δ-YH2 (Fm-3m): theory against experiment

Heat capacity at 300 K: calculated: PBEsol, quasi-harmonic to first order, at constant pressure 34.5 J/(K mol YH2) | lab: 8.243 cal/(mol K) (heat capacity, 298 K)
Bulk modulus: calculated: GGA-PBEsol 87.34 GPa; LDA 92.1 GPa; MACE-MPA-0 (machine-learned potential) 93.73 GPa; optB88-vdW 91.65 GPa; PET-MAD-S 1.6 (machine-learned potential) 70.96 GPa; r²SCAN 85.08 GPa | lab: 85.34 GPa (polycrystal, resonant ultrasound spectroscopy); 86.4 GPa
Shear modulus: calculated: PET-MAD-S 1.6 (machine-learned potential) 47.21 GPa; LDA 53.71 GPa; optB88-vdW 55.43 GPa; MACE-MPA-0 (machine-learned potential) 61.5 GPa; r²SCAN 58 GPa; GGA-PBEsol 52.53 GPa | lab: 56.6 GPa (polycrystal, resonant ultrasound spectroscopy)